First-principles data

When TaFe₄Al₃ intermetallic (P4/mmm, No. 123) is calculated with PBEsol+DMFT, the γ_el is 47.192 mJ/(mol K²).

We ran PBEsol+DMFT on Mo2Pt2Se5Te3 (P3m1) and found that its γ_el is 19.55 mJ/(mol K²).

We ran PBEsol+DMFT on the yttrium cobalt platinum boride Y₂CoPtB (P4/mmm, No. 123) and found that its γ_el is 11.635 mJ/(mol K²).

We ran PBEsol+DMFT on the nickel silicide NiSi (Pmmn, No. 59) and found that its γ_el is 1.356 mJ/(mol K²). In experiments on NiSi (Pnma), the Sommerfeld coefficient is 1.73 mJ/(mol K²).

When Co₃Ni intermetallic (P6₃/mmc, No. 194) is calculated with PBEsol+DMFT, the γ_el is 83.72 mJ/(mol K²).

We ran PBEsol+DMFT on ScZrNi2 (Fm-3m) and found that its γ_el is 8.908 mJ/(mol K²).

When MoRh4 (I4/mmm) is calculated with PBEsol+DMFT, the γ_el is 16.890 mJ/(mol K²).

We ran PBEsol+DMFT on ZrIr₂Co intermetallic (P4/mmm, No. 123) (-3.6% biaxial strain in the (100) plane) and found that its γ_el is 10.480 mJ/(mol K²).

When the zirconium titanium telluride ZrTi₂Te₆ (P-31m, No. 162) is calculated with PBEsol+DMFT, the γ_el is 9.630 mJ/(mol K²).

When the calcium yttrium nickel arsenide CaYNi₂As₂ (P-3m1, No. 164) is calculated with PBEsol+DMFT, the γ_el is 4.626 mJ/(mol K²).

We ran PBEsol+DMFT on Hf2NbAu (P4/mmm) and found that its γ_el is 8.916 mJ/(mol K²).

We ran PBEsol+DMFT on In₂Rh intermetallic (I4/mcm, No. 140) and found that its γ_el is 3.801 mJ/(mol K²).

When RhAgCu₂ intermetallic (Pmm2, No. 25) is calculated with PBEsol+DMFT, the γ_el is 8.908 mJ/(mol K²).

We ran PBEsol+DMFT on the manganese germanide MnGe (P2₁3, No. 198) and found that its γ_el is 20.38 mJ/(mol K²). When it is measured, the Sommerfeld coefficient is 16 mJ/(mol K²).

When the titanium tantalum antimonide TiTa₂Sb (P4₂/mmc, No. 131) is calculated with PBEsol+DMFT, the γ_el is 11.808 mJ/(mol K²).

We ran PBEsol+DMFT on the tantalum tungsten vanadium sulfide TaWV₂S₈ (Pmm2, No. 25) (+2.4% biaxial strain in the (010) plane, other dimensions held) and found that its γ_el is 34.07 mJ/(mol K²).

When HfTiMoCo intermetallic (P4mm, No. 99) (on the lattice of HfTiMoPt) is calculated with PBEsol+DMFT, the γ_el is 14.016 mJ/(mol K²).

We ran PBEsol+DMFT on CaTi2Ga4 (I4/mmm) and found that its γ_el is 20.160 mJ/(mol K²).

When CoNi3 (C2/m) is calculated with PBEsol+DMFT, the γ_el is 65.84 mJ/(mol K²).

We ran PBEsol+DMFT on MnP-type VS and found that its γ_el is 7.646 mJ/(mol K²).

When the ruthenium sulfide RuS₄ (C2/c, No. 15) is calculated with PBEsol+DMFT, the γ_el is 6.490 mJ/(mol K²).

We ran PBEsol+DMFT on CoNi intermetallic (R-3m, No. 166) and found that its γ_el is 35.60 mJ/(mol K²).

We ran PBEsol+DMFT on the titanium iridium silicide TiIrSi (Pnma, No. 62) (-0.5% uniaxial strain along [001]) and found that its γ_el is 6.738 mJ/(mol K²).

When Mo2W5 (R-3m) is calculated with PBEsol+DMFT, the γ_el is 7.294 mJ/(mol K²).